| Element | Electron affinity (eV) |
|---|---|
| Hf | 0.18 |
| Nb | 0.92 |
| Pb | 0.36 |
| V | 0.53 |
| Hg | unbound |
| W | 0.82 |